compound; symmetry; theory; result; observed
VCrC; P2_1/c, monoclinic; DFT-r2SCAN; "d(log moment)/d(log volume) 5.03; bulk modulus B 196 GPa"; -
Hf3CrCo8; R3m; DFT-r2SCAN; "d(log moment)/d(log volume) 1.18; bulk modulus B 176 GPa"; -
V3CrMn; Cmcm, orthorhombic; DFT-r2SCAN; d(log moment)/d(log volume) 5.86; -
CoNi2; Pm, monoclinic; DFT-r2SCAN; "d(log moment)/d(log volume) 0.54; bulk modulus B 220 GPa"; -
MoCr2Ir5; Fmm2, orthorhombic; DFT-r2SCAN; "d(log moment)/d(log volume) 1.83; bulk modulus B 293 GPa"; -
Ti5Ge; P-62m, hexagonal; DFT-r2SCAN; "d(log moment)/d(log volume) 9.44; bulk modulus B 122 GPa"; -
BaCoZn3; Pm-3m, cubic; DFT-r2SCAN; "d(log moment)/d(log volume) 3.09; bulk modulus B 60.1 GPa"; -
λ-MoFe2; -; DFT-r2SCAN; "d(log moment)/d(log volume) 0.93; bulk modulus B 200 GPa"; -
FeIr4ZnGa2; P4/mmm, tetragonal; DFT-r2SCAN; "d(log moment)/d(log volume) 0.30; bulk modulus B 250 GPa"; -
MnAgAu2; P4/mmm, tetragonal; DFT-r2SCAN; "d(log moment)/d(log volume) 0.25; bulk modulus B 119 GPa"; -
Zr2CoNi; P2_1/m, monoclinic; DFT-r2SCAN; "d(log moment)/d(log volume) 9.13; bulk modulus B 128 GPa"; -
V6NiGe; Pm-3, cubic; DFT-r2SCAN; "d(log moment)/d(log volume) 1.63; bulk modulus B 199 GPa"; -
ordered ScIn0.2Ga0.8; P4/mmm, tetragonal; DFT-r2SCAN; "d(log moment)/d(log volume) 2.26; bulk modulus B 79.4 GPa"; -
skutterudite iron triantimonide; -; DFT-r2SCAN; "d(log moment)/d(log volume) 2.56; bulk modulus B 71.4 GPa"; bulk modulus = 86 GPa (skutterudite (CoAs3 type), powder, high-pressure XRD)
Y5Nb2O12; C2/m, monoclinic; DFT-r2SCAN; "d(log moment)/d(log volume) 1.88; bulk modulus B 161 GPa"; -
CaMnNb2N4; Cmcm, orthorhombic; DFT-r2SCAN; "d(log moment)/d(log volume) 1.60; bulk modulus B 196 GPa"; -
ZnV3O8; Cm; r2SCAN+U; "d(log moment)/d(log volume) -0.11; bulk modulus B 149 GPa"; -
CoNi2Pt4Cu; P4mm, tetragonal; DFT-r2SCAN; "d(log moment)/d(log volume) 0.61; bulk modulus B 224 GPa"; -
LuCr2Si2; I4/mmm, tetragonal; DFT-r2SCAN; "d(log moment)/d(log volume) 1.24; bulk modulus B 104 GPa"; -
Mn2Fe; Cm, monoclinic; DFT-r2SCAN; "d(log moment)/d(log volume) 0.85; bulk modulus B 95.3 GPa"; -
CrNi5P; P4/mmm, tetragonal; DFT-r2SCAN; "d(log moment)/d(log volume) 0.58; bulk modulus B 199 GPa"; -
CuPdF5; Immm, orthorhombic; DFT-r2SCAN; "d(log moment)/d(log volume) -0.70; bulk modulus B 97.2 GPa"; -
RuZn3; I4/mmm; DFT-r2SCAN; "d(log moment)/d(log volume) 2.14; bulk modulus B 151 GPa"; -
Cr2MnGaN; Pmm2; DFT-r2SCAN; "d(log moment)/d(log volume) 1.17; bulk modulus B 109 GPa"; -